DFT results

HSE06 predicts that matlockite-type neodymium oxychloride (remark: 4f levels left out) has a calculated smallest direct band-gap energy Eg,dir of 6.06 eV. In experiments on NdOCl (P4/nmm), the band gap is 4.57 eV (nanostructure).
PBEsol gives Rb2PdS2 (Immm) a static k value of 9.
r2SCAN predicts that BaGeTeO6 (P-31c) has an average vibrational frequency of the barium atoms of 96 cm^-1, an average vibrational frequency of the germanium atoms of 278 cm^-1, an average vibrational frequency of the tellurium atoms of 259 cm^-1 and an average vibrational frequency of the oxygen atoms of 473 cm^-1.
r2SCAN predicts that CaLa2RuC4 (C2/m) has a real permittivity ε′ at 633 nm of -0.50 and an imaginary part of the dielectric constant at a wavelength of 633 nm of 13.